{"compound": "MoWO6", "space_group": "P-1", "method": "DD-RSH-CAM", "calculated band gap [eV]": 3.42}
{"compound": "post-perovskite Fe₂O₃", "system": "(010)-plane biaxial strain: -2.4%", "method": "r2SCAN", "volume [Å³/atom]": 9.3, "observed": "unstrained Fe2O3 (R-3c): volume 10.04 Å³/atom (diffraction)"}
{"compound": "CuAl₀.₂₅In₀.₇₅Te₂", "space_group": "I4̄2d, No. 122", "system": "substitutionally disordered alloy", "method": "HSE06", "calculated band gap [eV]": 1.29}
{"compound": "Al₂Sn(BO₃)₂F₂", "space_group": "I4₁/amd, No. 141", "system": "T/K = 300", "method": "r2SCAN", "lattice thermal conductivity (a) [W/(m K)]": 3.7, "lattice thermal conductivity (b) [W/(m K)]": 3.7, "lattice thermal conductivity (c) [W/(m K)]": 4.4}
{"compound": "Au8Sn2Bi", "space_group": "C2/m", "method": "r2SCAN", "mean Bader basin volume (Au) [Å³]": 21.0, "mean Bader basin volume (Sn) [Å³]": 18.6, "mean Bader basin volume (Bi) [Å³]": 24.1}
{"compound": "Zr₄PdZn", "space_group": "Cmmm, No. 65", "method": "r2SCAN", "density of states within about 0.2 eV of the Fermi level [states/eV per atom]": 0.540, "Drude plasma energy (mean over directions) [eV]": 2.871, "resistivity times mean free path, ρλ (mean over directions) [10⁻¹⁶ Ω m²]": 24.32}
{"compound": "InAl4Sb5", "space_group": "Imm2", "system": "(010) surface, ending in AlSb over AlSb and InSb, from the bulk band edges", "method": "r2SCAN+rVV10", "surface electron affinity [eV]": 3.64}
{"compound": "hexagonal La(0001) deposited on trigonal Hf₂N₂S(0001), coincidence cell 2", "method": "r2SCAN+rVV10 with HSE06 band edges", "remark": "this method failed a lab check: a barrier's change between two metals on one substrate", "electron barrier [eV]": -0.246, "hole barrier [eV]": 2.00}
{"compound": "Zn₂SiO₄ phase II", "system": "Li dopant on a Zn site (LiZn)", "method": "r2SCAN with HSE06 band edges", "remark": "further charges may be stable", "unpaired electrons (charge 0)": 1, "unpaired electrons (charge -1)": 0.00}
{"compound": "Mn₂VTe₄", "space_group": "C2/m, No. 12", "method": "r2SCAN", "field gradient Vzz (Mn) [×10²¹ V/m²]": -0.42, "field gradient's asymmetry (Mn)": 0.74, "quadrupole coupling size (Mn) [MHz]": 3.31, "highest NQR line (Mn) [MHz]": 0.915, "field gradient Vzz (V) [×10²¹ V/m²]": 1.26, "field gradient's asymmetry (V)": 0.55}
{"compound": "RuSb", "space_group": "Pnma, No. 62", "method": "revTPSS", "calculated band gap [eV]": 0.00, "observed": "band gap 0 eV (a metal, no gap)"}
{"compound": "ZrGeO₃", "space_group": "R3̄, No. 148", "method": "r2SCAN's bands fitted to HSE06's (with spin-orbit coupling)", "band gap of the bands used, in HSE06 with spin-orbit coupling [eV]": 2.89}
{"compound": "CaSnF₆(001) slab", "space_group": "Fm3̄m, No. 225", "system": "t_film = 8.4 Å", "method": "WC", "surface electron affinity [eV]": 4.10}
{"compound": "BiCmI6", "space_group": "C2", "method": "r2SCAN+rVV10", "formation energy [eV/atom]": -1.01}
{"compound": "K₂BaPb₃O₈", "space_group": "R3m, No. 160", "method": "r2SCAN", "energy above hull [meV/atom]": 74, "cohesive energy [eV/atom]": 3.94, "density [g/cm³]": 6.35, "formation energy with spin-orbit coupling [eV/atom]": -1.391}
{"compound": "SrCaAu2P2", "space_group": "P-3m1", "method": "r2SCAN", "bulk over shear modulus": 1.82, "longitudinal sound speed [km/s]": 4.19, "transverse sound speed [km/s]": 2.36, "mean sound speed [km/s]": 2.62, "Debye temperature [K]": 279, "minimum lattice thermal conductivity [W/(m K)]": 0.63}